DFT results

ordered LaPd₂Sn₀.₅Ge₁.₅ (P-4m2); r2SCAN; shear modulus μ: 34.3 GPa; E-modulus: 93.3 GPa; Poisson's ratio ν: 0.36; mass per unit volume: 8.52 g/cm^3; K: 111 GPa; universal elastic anisotropy index: 0.75
CoMgCuO₃ (P2₁/m), no spin; r2SCAN+U; volume per atom: 10 Å3/atom
CuPd (P4/mmm), on the lattice of AuCu; HSE06; theoretical band gap: 0.0 eV; vs measured: unstrained CuPd (Pm-3m): band gap 0 eV (metallic, no gap)
ordered Cd₀.₅Zn₀.₅Te₀.₅Se₀.₅ (I2₁2₁2₁); HSE06 + spin-orbit coupling; intrinsic conductivity normalised by the relaxation time τ at 900 K: 0.00057 ×10¹⁸ per Ω m s
PtIr₂Nb (P4/mmm); r2SCAN; theoretical band gap: 0.0 eV
SnPb₂S₃ (Pmmn), (001) surface plane, 11.8 Å film; HSE06; theoretical minimum vertical band gap: 1.472 eV
CsNbNiSe3 (P21/m); HSE06; theoretical band gap: 0.0 eV
IrMgSr₂O₆ (Fm-3m); r2SCAN; energy above the convex hull: 0.0 meV atom⁻¹; cohesive energy per atom: 5.26 eV atom⁻¹; mass per unit volume: 6.62 g/cm^3; formation energy per atom including spin-orbit coupling: -2.326 eV atom⁻¹
pyrite-type PdN2 (Pa-3), holes; r2SCAN + spin-orbit coupling (remark: The undoped crystal's own electrons and holes change the coefficient by 10 μV/K or more up to 10²⁰ per cm³ at 300 K, up to 10²¹ at 600 K and up to 10²¹ at 900 K, and the second set's often at heavier doping and lower temperature too. Those values hang on the gap, and on giving electrons and holes the same relaxation time. r2SCAN usually makes a gap too narrow. HSE06 gives these bands a gap of 0.16 eV); maximum PF/τ at 300 K: 150 ×10¹⁰ W/(m K² s); maximum PF/τ at 600 K: 290 ×10¹⁰ W/(m K² s); maximum PF/τ at 900 K: 210 ×10¹⁰ W/(m K² s)
P2/c ScNbO4(110) on R3m GeTe(11-20); r2SCAN+rVV10; separation work: 0.46 J/m2; shortest nearest-neighbour distance across the interface: 1.91 Å; interface dipole: -0.75 eV
HgSrO₂ (P6₃/mmc); r2SCAN; volume per atom: 20 Å3/atom; vs measured: HgSrO2 (P3221): volume 20.14 Å³/atom (diffraction)
Cu3Sc3SiSe8 (P-4); HSE06; formation enthalpy: -1.0 eV atom⁻¹